With PBEsol, we obtain for GaNaSi<sub>2</sub>Te<sub>6</sub> (space group I4/mcm, No. 140) a heat of formation of -0.22 eV atom⁻¹.
With r²SCAN, we obtain for A15 RhV<sub>3</sub> a phonon energy ħω below which 50% of the resistivity ρ(77 K) arises of 22 meV.
Calculations on beta-zinc tetraborate with r²SCAN yield a bulk elastic modulus of 237 GPa.
With r²SCAN, we obtain for Cu<sub>3</sub>Ga<sub>8</sub>Mg<sub>3</sub> (space group Immm, No. 71) a bulk elastic modulus of 78 GPa.
With r²SCAN, we obtain for Ir<sub>4</sub>La<sub>2</sub>MgSi<sub>3</sub> (space group P-4m2, No. 115) a bulk elastic modulus of 159 GPa.
With PBEsol+DMFT, we obtain for B<sub>2</sub>FeMn<sub>3</sub> (space group Fmm2, No. 42) a long-time d-shell moment in the paramagnet (maximum over sites) of 0.475 μB, an instantaneous d-shell moment (maximum over sites) of 2.005 μB and a quasiparticle mass renormalisation of 1.541.
Calculations on half-Heusler GeNiZr (space group F-43m, No. 216) (biaxially strained by +3% in the (001) plane) with r²SCAN yield a frequency of the lowest Γ-point optical mode (negative values denote imaginary frequencies) of 188.0 cm⁻¹, an orientation-averaged phonon thermal conductivity at room temperature of 15.64 W/(m K), a κ<sub>L</sub> perpendicular to c at room temperature of 14.64 W/(m K), a lattice thermal conductivity parallel to c (300 K) of 17.63 W/(m K) and an average lattice thermal conductivity of the isotopically pure crystal at room temperature of 18.21 W/(m K).
Calculations on Bi<sub>2</sub>La<sub>4</sub>PS (space group Imma, No. 74) with r2SCAN+rVV10 yield a V/N of 31.1 Å3/atom.
With PET-OMAD-S (machine-learned potential), we obtain for ramsdellite titanium dioxide (-1.5% uniaxial strain parallel to [010]) a V/N of 11.2 Å3/atom. Measurements on unstrained TiO2 (Pnma) find a volume of 11.43 Å³/atom (diffraction).
Calculations on Hf<sub>3</sub>Si<sub>2</sub>(100)/YPt<sub>2</sub>(110) with r2SCAN+rVV10 yield a work per unit area to separate the interface into two free surfaces of 3.98 J/m², a minimum interfacial distance of 2.37 Å and a contact potential difference of -0.97 eV.
With MACE-MPA-0 (machine-learned potential), we obtain for LiLa2NbO6 (space group R3) (remark: without LO-TO splitting) a highest phonon wavenumber at q = 0 (without LO–TO splitting) of 706 cm⁻¹.
Calculations on holes in potassium lutetium sulfide (space group R-3m, No. 166) with r2SCAN with spin–orbit coupling yield a S (300 K, doping 1e+18 cm⁻³) of 501 uV/K, a S (300 K, doping 1e+19 cm⁻³) of 309 uV/K, a S (300 K, doping 1e+20 cm⁻³) of 156 uV/K and a S (300 K, doping 1e+21 cm⁻³) of 46 uV/K.
Calculations on a dilute Ta solute in D019 Mn<sub>3</sub>Sn with r²SCAN (remark: it replaces Mn) yield an enthalpy of dissolution per solute atom at saturation of 0.43 eV, a misfit volume ΔV of 1.0 Å³ per solute atom and a magnetic moment of the solute atom of 0.6 μB.
Calculations on the (100) surface of CuAt (space group F-43m) with r2SCAN+rVV10 yield a surface energy σ of 0.19 J/m².
Calculations on a sulfur antisite on the nitrogen site (SN) in calcium thiocyanate (space group C2/c, No. 15) with r2SCAN with HSE06 band edges yield a (−3/−2) level relative to the valence band maximum of 4.53 eV and a (−3/−2) level's depth below the conduction band minimum of 0.07 eV.
With PBEsol, we obtain for Al<sub>3</sub>Nb<sub>2</sub>Pd<sub>6</sub>Ta (space group Cmmm, No. 65) an electronic density of states near the Fermi level (within about 0.4 eV) of 0.599 states/eV per atom, a maximum phonon frequency at Γ (simulation cell) of 336.2 cm⁻¹ and a mixing energy relative to NbPd<sub>2</sub>Al and TaPd<sub>2</sub>Al in the P4/mmm structure of -0.642 meV atom⁻¹.